Ca2YBiO6 [R-3] by r²SCAN -> rate of change of the band gap with pressure 74.3 meV/GPa, theoretical slope of Eg versus the natural logarithm of volume -8.98 eV, theoretical slope of the minimum direct gap vs. ln(V/V0) -8.44 eV, bulk modulus 121 GPa
Ca5P3H [P63/mcm, hexagonal] by r²SCAN -> rate of change of the band gap with pressure -33.9 meV/GPa, theoretical slope of Eg versus the natural logarithm of volume 1.77 eV, theoretical slope of the minimum direct gap vs. ln(V/V0) 1.39 eV, bulk modulus 52.2 GPa
CrMoO3 [R-3, rhombohedral] by r2SCAN+U -> rate of change of the band gap with pressure -0.3 meV/GPa, theoretical slope of Eg versus the natural logarithm of volume 0.07 eV, d ln M/d ln V 0.46, bulk modulus 213 GPa
In2SeS2 [P-3m1, trigonal] by r2SCAN+rVV10 -> rate of change of the band gap with pressure -131 meV/GPa, theoretical slope of Eg versus the natural logarithm of volume 4.38 eV, theoretical slope of the minimum direct gap vs. ln(V/V0) 0.51 eV, bulk modulus 33.4 GPa
Na2BaSi4 [Ima2] by r²SCAN -> rate of change of the band gap with pressure -68.5 meV/GPa, theoretical slope of Eg versus the natural logarithm of volume 1.96 eV, theoretical slope of the minimum direct gap vs. ln(V/V0) 1.66 eV, bulk modulus 28.6 GPa
(H3O)SbF6 [I213] by r2SCAN+rVV10 -> rate of change of the band gap with pressure -15.7 meV/GPa, theoretical slope of Eg versus the natural logarithm of volume 0.41 eV, theoretical slope of the minimum direct gap vs. ln(V/V0) -0.65 eV, bulk modulus 26.1 GPa
PtSiSb [Pbca, orthorhombic] by r²SCAN -> rate of change of the band gap with pressure 3.8 meV/GPa, theoretical slope of Eg versus the natural logarithm of volume -0.51 eV, theoretical slope of the minimum direct gap vs. ln(V/V0) -0.76 eV, bulk modulus 134 GPa
Bi6CrO12 [R-3, rhombohedral] by r²SCAN -> rate of change of the band gap with pressure -30.1 meV/GPa, theoretical slope of Eg versus the natural logarithm of volume 2.35 eV, theoretical slope of the minimum direct gap vs. ln(V/V0) 2.57 eV, bulk modulus 78.1 GPa
Ag3VSe3S [R3m, rhombohedral] by r2SCAN+rVV10 -> rate of change of the band gap with pressure 29.2 meV/GPa, theoretical slope of Eg versus the natural logarithm of volume -0.71 eV, theoretical slope of the minimum direct gap vs. ln(V/V0) -1.57 eV, bulk modulus 24.4 GPa
Ca4PdN2 [Cmcm, orthorhombic] by r²SCAN -> rate of change of the band gap with pressure 9.2 meV/GPa, theoretical slope of Eg versus the natural logarithm of volume -0.61 eV, theoretical slope of the minimum direct gap vs. ln(V/V0) -0.64 eV, bulk modulus 66.1 GPa
(NH4)2NaRh(NO2)6 [Fm-3, cubic] by r²SCAN -> rate of change of the band gap with pressure -22.0 meV/GPa, theoretical slope of Eg versus the natural logarithm of volume 0.57 eV, theoretical slope of the minimum direct gap vs. ln(V/V0) 0.49 eV, bulk modulus 26.1 GPa
BaPb2BrF5 [P4/nmm, tetragonal] by r²SCAN -> rate of change of the band gap with pressure -44.4 meV/GPa, theoretical slope of Eg versus the natural logarithm of volume 1.83 eV, theoretical slope of the minimum direct gap vs. ln(V/V0) 0.43 eV, bulk modulus 41.1 GPa
Al2Te2Se [Imm2] by r2SCAN+rVV10 -> rate of change of the band gap with pressure -119 meV/GPa, theoretical slope of Eg versus the natural logarithm of volume 3.43 eV, theoretical slope of the minimum direct gap vs. ln(V/V0) 3.43 eV, bulk modulus 28.7 GPa
PdGeS3 [Cmc21, orthorhombic] by r2SCAN+rVV10 -> rate of change of the band gap with pressure -173 meV/GPa, theoretical slope of Eg versus the natural logarithm of volume 3.93 eV, theoretical slope of the minimum direct gap vs. ln(V/V0) 3.71 eV, bulk modulus 22.7 GPa
BaLaGaS4 [P21/m, monoclinic] by r2SCAN+rVV10 -> rate of change of the band gap with pressure -73.8 meV/GPa, theoretical slope of Eg versus the natural logarithm of volume 3.24 eV, theoretical slope of the minimum direct gap vs. ln(V/V0) 3.53 eV, bulk modulus 43.8 GPa
Rb2NiCl6 [Fm-3m] by r2SCAN+U+rVV10 -> rate of change of the band gap with pressure -80.6 meV/GPa, theoretical slope of Eg versus the natural logarithm of volume 1.59 eV, theoretical slope of the minimum direct gap vs. ln(V/V0) 1.51 eV, bulk modulus 19.7 GPa
BaTeF6 [Fdd2, orthorhombic] by r²SCAN -> rate of change of the band gap with pressure 8.6 meV/GPa, theoretical slope of Eg versus the natural logarithm of volume -0.29 eV, theoretical slope of the minimum direct gap vs. ln(V/V0) -0.03 eV, bulk modulus 33.9 GPa
RbLi2Be2F7 [P21/c] by r²SCAN -> rate of change of the band gap with pressure 159 meV/GPa, theoretical slope of Eg versus the natural logarithm of volume -4.55 eV, theoretical slope of the minimum direct gap vs. ln(V/V0) -5.27 eV, bulk modulus 28.6 GPa
K2BaMnV2O8 [P-3m1, trigonal] by r2SCAN+U -> rate of change of the band gap with pressure -60.5 meV/GPa, theoretical slope of Eg versus the natural logarithm of volume 4.42 eV, theoretical slope of the minimum direct gap vs. ln(V/V0) 4.10 eV, d ln M/d ln V -0.02, bulk modulus 73.1 GPa
K3MnH5 [I4/mcm, tetragonal] by r²SCAN -> rate of change of the band gap with pressure -23.9 meV/GPa, theoretical slope of Eg versus the natural logarithm of volume 0.39 eV, theoretical slope of the minimum direct gap vs. ln(V/V0) 1.01 eV, d ln M/d ln V 0.07, bulk modulus 16.4 GPa
TiOCl [Pmmn, orthorhombic] by r2SCAN+U+rVV10 -> rate of change of the band gap with pressure -7.0 meV/GPa, theoretical slope of Eg versus the natural logarithm of volume 0.21 eV, theoretical slope of the minimum direct gap vs. ln(V/V0) 0.38 eV, d ln M/d ln V 0.07, bulk modulus 29.9 GPa; vs experiment: bulk modulus 31 GPa (orthorhombic layered oxyhalide, ambient-pressure phase, 300 K, synchrotron x-ray powder diffraction)
Ba2PI [R-3m, rhombohedral] by r2SCAN+rVV10 -> rate of change of the band gap with pressure -86.5 meV/GPa, theoretical slope of Eg versus the natural logarithm of volume 2.55 eV, theoretical slope of the minimum direct gap vs. ln(V/V0) 2.55 eV, bulk modulus 29.5 GPa
Ni6OF11 [Cm, monoclinic] by r2SCAN+U -> rate of change of the band gap with pressure -34.3 meV/GPa, theoretical slope of Eg versus the natural logarithm of volume 4.22 eV, d ln M/d ln V 0.05, bulk modulus 123 GPa
Mg(BF4)F [C2/c, monoclinic] by r²SCAN -> rate of change of the band gap with pressure 94.7 meV/GPa, theoretical slope of Eg versus the natural logarithm of volume -2.38 eV, theoretical slope of the minimum direct gap vs. ln(V/V0) -2.26 eV, bulk modulus 25.1 GPa